DFT results

LaMgAlSiN4 [I-4, #82]
functional: an estimate of Ce³⁺'s light (r²SCAN+U ΔSCF and a learned potential's force constants)
estimated ΔE_Stokes(Ce³⁺): 0.14 eV
est. emission FWHM per band (Ce³⁺ doublet, 300 K): 157 meV

NaYBr4 [P2/c, #13]
functional: an estimate of Ce³⁺'s light (r²SCAN+U ΔSCF and a learned potential's force constants)
estimated ΔE_Stokes(Ce³⁺): 0.12 eV
est. emission FWHM per band (Ce³⁺ doublet, 300 K): 135 meV